First-principles data

Eliashberg theory (on r2SCAN's linear response, with PBEsol's spin-orbit correction) run on PdSn4 (Ccce), spin-orbit: if heavy finished: Tc (iso. Eliashberg, r2SCAN, incl. any SOC correction) = 0.7 K, anisotropic Eliashberg Tc with the r2SCAN functional (incl. SOC correction, if any) = 0.9 K, EPC constant λ (r2SCAN, SOC-corrected where applicable) = 0.52, ω_log (r2SCAN, with any SOC correction) = 8.5 meV, Sommerfeld constant from r2SCAN with any spin-orbit coupling correction included = 5.44 mJ/(mol K²), clean-limit London penetration depth (r2SCAN, with any spin-orbit correction) = 56 nm; vs expt.: PdSn4 (Aea2): Sommerfeld coefficient 4 mJ/(mol K²) (from the low-temperature heat capacity, on a single crystal)